Calculations on La<sub>2</sub>YbRu<sub>2</sub> (space group Cmmm, No. 65) with PBE yield a mean atomic volume of 26.2 Å^3/atom.
Calculations on HfSiC<sub>2</sub> (space group P3m1, No. 156) with PBE yield a mean atomic volume of 13.4 Å^3/atom.
Calculations on BaZn13 (space group Fm-3c) with r2SCAN yield a mean atomic volume of 16.2 Å^3/atom.
Calculations on CuCr<sub>2</sub>O<sub>7</sub> (space group P-1, No. 2) with r2SCAN+U yield a mean atomic volume of 15.4 Å^3/atom.
Calculations on AlGaN2 (space group R-3m) with PBEsol yield a mean atomic volume of 8.9 Å^3/atom.
With r2SCAN, we obtain for ScMgRhPt (space group F-43m, No. 216) a mean atomic volume of 16.0 Å^3/atom.
With r2SCAN, we obtain for LaZn<sub>2</sub>In<sub>2</sub> (space group I4/mmm, No. 139) a mean atomic volume of 22.6 Å^3/atom.
Calculations on KNi<sub>2</sub>P<sub>2</sub> (space group C2/m, No. 12) with r2SCAN+rVV10 yield a mean atomic volume of 18.5 Å^3/atom.
With PBEsol, we obtain for InBN2 (space group P-4m2) a mean atomic volume of 9.9 Å^3/atom.
Calculations on GaTeBr (space group Pnnm) with r2SCAN+D4 yield a mean atomic volume of 31.3 Å^3/atom.
With r2SCAN, we obtain for Rb<sub>2</sub>Pd<sub>5</sub>O<sub>10</sub> (space group C2/m, No. 12) (treated as non-magnetic) a mean atomic volume of 17.1 Å^3/atom.
Calculations on Cs2NaFeF6 (space group P-3m1) with r2SCAN+U yield a mean atomic volume of 19.2 Å^3/atom. Experiment gives Cs2NaFeF6 (R-3m) a volume of 17.39 Å³/atom (diffraction).